{"formula": "monoclinic InGaAsSb", "sg": "Pm", "case": "neutral Ga antisite on the In site (site 2 of 2), pure-element reservoirs, 32-atom supercell", "xc": "DFT-PBEsol", "remark": "doubtful: it includes the strain energy of another functional's geometry", "E_f [eV]": 0.00}
{"formula": "trigonal RaBaO₂", "sg": "P3̄m1", "xc": "DFT (LDA)", "mass density [g/cm^3]": 7.78}
{"formula": "germanium (Ge)", "xc": "DFT (LDA)", "atomic volume [Å^3/atom]": 22.3, "lab value": "volume 22.64 Å³/atom (298 K, diffraction)"}
{"formula": "orthorhombic HfNAt", "sg": "Pmmn", "xc": "r²SCAN+D4", "magnetization M [Bohr magnetons per atom]": 0.00}